DFT results

Crystal & Symmetry & Case & Functional & Result & measured \\
\hline
Bi2TeI & R-3m, no. 166 & - & r2SCAN+rVV10 & gap slope with pressure -49.9 meV/GPa; calculated gap slope with log volume 0.98 eV; calculated least direct gap slope with log volume -0.60 eV; hydrostatic bulk modulus 19.6 GPa & bulk modulus 37 GPa (powder, synchrotron XRD in a diamond anvil cell) \\
AgCu2(O2)(SO4)2 & P-1, no. 2 & - & r2SCAN+U & bulk modulus 35 GPa & - \\
Mg5Ru & C2/m, no. 12 & - & r2SCAN meta-GGA & states at the Fermi level 0.41 per eV per atom & - \\
Tl5Te3 & I4/mcm & - & r2SCAN+rVV10 & absorption of a small sphere in water (400 to 700 nm) 8.2 μm²/μm³; absorption of a small sphere in water (700 to 1350 nm) 3.5 μm²/μm³ & - \\
ZrRhZn & Cmcm & (130) surface, ending in Rh over Zr & r2SCAN meta-GGA & tensile surface stress averaged over directions 1.9 N/m & - \\
Zr4GeP & P4/mcc, no. 124 & - & r2SCAN meta-GGA & calculated band gap 0.0 eV & - \\
CeRhSi & Pnma, no. 62 & - & r2SCAN meta-GGA & distance to the next valence band of its spin 0.00 eV & - \\
CeCuSe2 & P21/c, no. 14 & - & r2SCAN meta-GGA & volume 23 Å³ per atom & volume 22.62 Å³/atom (diffraction) \\
NaHBrCl & Cm, no. 8 & - & r2SCAN+rVV10 & electron effective mass 0.38 electron masses & - \\
Ca2Pd3PtSn4 & P-4m2, no. 115 & - & r2SCAN meta-GGA & formation energy -0.7 eV per atom & - \\
InGaO3 II & - & - & r2SCAN meta-GGA & lattice thermal conductivity along a at 300 K by the Boltzmann equation in r2SCAN 24.00 W/(m K); lattice thermal conductivity along b at 300 K by the Boltzmann equation in r2SCAN 24.00 W/(m K); lattice thermal conductivity along c at 300 K by the Boltzmann equation in r2SCAN 21.97 W/(m K); free path beyond which half of the heat is carried at 300 K by the Boltzmann equation in r2SCAN 108.2 nm; mean lattice thermal conductivity with one isotope of each element at 300 K by the Boltzmann equation in r2SCAN 23.43 W/(m K); share of the heat-carrying phonons' scattering that is by four-phonon collisions at 300 K by the Boltzmann equation in r2SCAN 4.0 % & - \\
BaCu2GeS4 & P3121, no. 152 & using the r²SCAN-relaxed structure & LAK & calculated band gap 1.7 eV & band gap 2.49 eV (UV-vis diffuse reflectance) \\